Computed values

Formula; Space group; System; experiment; Method; Remark; Result
SrZnNiSi2N; F222; -; -; PBEsol+DMFT; -; electronic heat capacity coefficient γ 5.124 mJ/(mol K²)
Ni4Pt4Cu; I4/mmm; -1.5% biaxial strain in the (110) plane; -; PBEsol+DMFT; -; electronic heat capacity coefficient γ 73.521 mJ/(mol K²)
Ag6AuSn; P-6m2; -; -; r2SCAN; -; "energy above hull 20 meV/atom; cohesive energy 3.00 eV/atom; states at Fermi level 0.25 per eV per atom; unenhanced Sommerfeld coefficient 4.72 mJ/(mol K²); density 11.09 g/cm³; formation energy with spin-orbit coupling -0.012 eV/atom"
CeNiAl; P-62m; -; -; r2SCAN; -; "energy above hull 0.0 meV/atom; cohesive energy 4.62 eV/atom; states at Fermi level 0.64 per eV per atom; unenhanced Sommerfeld coefficient 4.50 mJ/(mol K²); density 6.84 g/cm³"
Ag5Se2S; Imm2; -; -; r2SCAN; -; "energy above hull 58 meV/atom; cohesive energy 2.86 eV/atom; states at Fermi level 0.49 per eV per atom; unenhanced Sommerfeld coefficient 9.28 mJ/(mol K²); density 6.91 g/cm³"
α-bismuth trioxide (Bi2O3); P21/c; -; standard entropy 152 J/(mol K) (298.15 K, evaluated compilation); r2SCAN; -; "vibrational entropy (50 K) 21.0 J/(mol K); vibrational entropy (100 K) 53.0 J/(mol K); vibrational entropy (200 K) 106.0 J/(mol K); vibrational entropy (298 K) 146.0 J/(mol K); vibrational entropy (600 K) 226.5 J/(mol K); vibrational entropy (1000 K) 288.5 J/(mol K)"
TiWSi (titanium tungsten silicide); Pnma; -; -; PBEsol+DMFT; -; electronic heat capacity coefficient γ 4.005 mJ/(mol K²)
Co8NiPd; P4/m; -; -; r2SCAN, harmonic, at constant volume; -; harmonic heat capacity at 298 K by r2SCAN 231 J/(mol K)
Ba2AgAs (barium silver arsenide); R-3m; -; -; PET-OMAD-S (machine-learned potential); -; "lowest optical phonon at the zone centre (negative if imaginary) 56.41 cm⁻¹; mean linear thermal expansion coefficient at 300 K 3.892 10⁻⁶/K; mean Grüneisen parameter at 300 K 0.251; heat capacity at constant pressure at 300 K 98.52 J/(mol K); entropy at 298.15 K 210.68 J/(mol K)"
B19′ NiTi; -; +1.2% [100]/[010] shear strain; -; PBEsol+DMFT; -; electronic heat capacity coefficient γ 2.858 mJ/(mol K²)
Sc2MoGa5; I4mm; (100) surface, 9.2 Å film; -; PBEsol+DMFT; -; electronic heat capacity coefficient γ 14.472 mJ/(mol K²)
Y3Au2Zn2Si4 (yttrium gold zinc silicide); Immm; -; -; r2SCAN; -; "energy above hull 7 meV/atom; cohesive energy 4.43 eV/atom; states at Fermi level 0.38 per eV per atom; unenhanced Sommerfeld coefficient 9.8 mJ/(mol K²); density 7.15 g/cm³; formation energy with spin-orbit coupling -0.742 eV/atom"
zinc-blende InSb; F-43m; -; volume 33.98 Å³/atom (diffraction), density 5.789 g/cm³ (zinc blende), bulk modulus 47.4 GPa (zincblende), heat capacity 49 J/(mol K) (273 K); r2SCAN+rVV10; -; "volume at 300 K 34.85 Å³/atom; density at 300 K 5.64 g/cm³; static bulk modulus 46 GPa; bulk modulus at 0 K 46 GPa; bulk modulus at 300 K 45 GPa; heat capacity at constant pressure at 300 K 48.4 J/(mol K)"
Y6SiSe2S3; C2/m; -; -; r2SCAN; -; "energy above hull 9 meV/atom; cohesive energy 5.62 eV/atom; states at Fermi level 0.34 per eV per atom; unenhanced Sommerfeld coefficient 9.7 mJ/(mol K²); density 4.96 g/cm³"
Zr3Au2Zn9; Immm; -; -; r2SCAN; -; "energy above hull 25 meV/atom; cohesive energy 2.98 eV/atom; states at Fermi level 0.41 per eV per atom; unenhanced Sommerfeld coefficient 13.6 mJ/(mol K²); density 9.14 g/cm³; formation energy with spin-orbit coupling -0.338 eV/atom"
Mg5In8Sn; I-4; -; -; r2SCAN; -; "energy above hull 101 meV/atom; cohesive energy 2.24 eV/atom; states at Fermi level 0.36 per eV per atom; unenhanced Sommerfeld coefficient 11.8 mJ/(mol K²); density 5.42 g/cm³; formation energy with spin-orbit coupling -0.030 eV/atom"
Ca3InN3; Cmcm; -; -; r2SCAN; -; "vibrational entropy (50 K) 9.8 J/(mol K); vibrational entropy (100 K) 41.3 J/(mol K); vibrational entropy (200 K) 109.2 J/(mol K); vibrational entropy (298 K) 163.8 J/(mol K); vibrational entropy (600 K) 275.1 J/(mol K); vibrational entropy (1000 K) 361.2 J/(mol K)"
Mn-Ni-Zn compound MnNi6Zn; P-6m2; -; -; r2SCAN; -; "energy above hull 41 meV/atom; cohesive energy 4.20 eV/atom; states at Fermi level 0.61 per eV per atom; unenhanced Sommerfeld coefficient 11.60 mJ/(mol K²); density 8.80 g/cm³"
Co6Ga4Sn3Ge (cobalt gallium tin germanide); C2; -; -; PBEsol+DMFT; -; electronic heat capacity coefficient γ 42.01 mJ/(mol K²)
Ni4CuZn5; P4/mmm; -; -; r2SCAN; -; "energy above hull 3 meV/atom; cohesive energy 3.21 eV/atom; states at Fermi level 0.32 per eV per atom; unenhanced Sommerfeld coefficient 7.6 mJ/(mol K²); density 8.84 g/cm³"
CGeSi4; Imm2; -; -; PBEsol; -; "lowest optical phonon at the zone centre (negative if imaginary) 100.7 cm⁻¹; mean linear thermal expansion coefficient at 300 K 1.964 10⁻⁶/K; mean Grüneisen parameter at 300 K 0.331; heat capacity at constant pressure at 300 K 117.90 J/(mol K); entropy at 298.15 K 120.24 J/(mol K)"
Ti10BBi6; P-31m; -; -; r2SCAN; -; "energy above hull 64 meV/atom; cohesive energy 4.19 eV/atom; states at Fermi level 0.64 per eV per atom; unenhanced Sommerfeld coefficient 25.8 mJ/(mol K²); density 8.84 g/cm³; formation energy with spin-orbit coupling -0.229 eV/atom"
Fe-Ir-Ga compound FeIrGa; P-62m; -; -; r2SCAN; -; "energy above hull 83 meV/atom; cohesive energy 5.15 eV/atom; states at Fermi level 0.36 per eV per atom; unenhanced Sommerfeld coefficient 2.58 mJ/(mol K²); density 12.56 g/cm³; formation energy with spin-orbit coupling -0.267 eV/atom"
Sr2AuF6 (strontium gold fluoride); Cmce; -; -; r2SCAN; -; "isochoric heat capacity (50 K) 51.3 J/(mol K); isochoric heat capacity (100 K) 117.9 J/(mol K); isochoric heat capacity (200 K) 181.8 J/(mol K); isochoric heat capacity (298 K) 202.5 J/(mol K); isochoric heat capacity (600 K) 218.7 J/(mol K); isochoric heat capacity (1000 K) 222.3 J/(mol K)"
Ba2CoPdN (barium cobalt palladium nitride); P4/mmm; -; -; r2SCAN; -; "energy above hull 60 meV/atom; cohesive energy 4.04 eV/atom; states at Fermi level 0.29 per eV per atom; unenhanced Sommerfeld coefficient 3.35 mJ/(mol K²); density 6.47 g/cm³"
DySc2In3Te6 (dysprosium scandium indium telluride); C2/m; -; -; r2SCAN+rVV10; 4f levels left out; "energy above hull 25 meV/atom; states at Fermi level 0.09 per eV per atom; unenhanced Sommerfeld coefficient 2.5 mJ/(mol K²); density 6.08 g/cm³; formation energy with spin-orbit coupling -1.021 eV/atom"
Cr-Rh-Pt compound CrRh2Pt3; Cm; -; -; PBEsol+DMFT; -; electronic heat capacity coefficient γ 31.278 mJ/(mol K²)
La-Ni-Pt compound La2NiPt; Amm2; -; -; r2SCAN; -; "energy above hull 8 meV/atom; cohesive energy 5.31 eV/atom; states at Fermi level 0.76 per eV per atom; unenhanced Sommerfeld coefficient 7.12 mJ/(mol K²); density 9.13 g/cm³; formation energy with spin-orbit coupling -0.748 eV/atom"
W-Rh-Al compound WRh2Al; P4/mmm; -; -; PBEsol; -; "lowest optical phonon at the zone centre (negative if imaginary) 144.3 cm⁻¹; mean linear thermal expansion coefficient at 300 K 7.336 10⁻⁶/K; mean Grüneisen parameter at 300 K 2.082; heat capacity at constant pressure at 300 K 93.36 J/(mol K); entropy at 298.15 K 114.56 J/(mol K)"
Ba2Ag3AlGe4 (barium silver aluminum germanide); P-4m2; -; -; r2SCAN; -; "energy above hull 67 meV/atom; cohesive energy 3.52 eV/atom; states at Fermi level 0.37 per eV per atom; unenhanced Sommerfeld coefficient 8.7 mJ/(mol K²); density 6.64 g/cm³"
Sc3GeN; Pm-3m; -; -; r2SCAN; -; "energy above hull 85 meV/atom; cohesive energy 5.44 eV/atom; states at Fermi level 0.56 per eV per atom; unenhanced Sommerfeld coefficient 6.60 mJ/(mol K²); density 4.48 g/cm³"
BaSiTeO6; P-31c; -; -; r2SCAN; -; "vibrational entropy (50 K) 13.5 J/(mol K); vibrational entropy (100 K) 41.4 J/(mol K); vibrational entropy (200 K) 100.8 J/(mol K); vibrational entropy (298 K) 154.8 J/(mol K); vibrational entropy (600 K) 282.6 J/(mol K); vibrational entropy (1000 K) 389.7 J/(mol K)"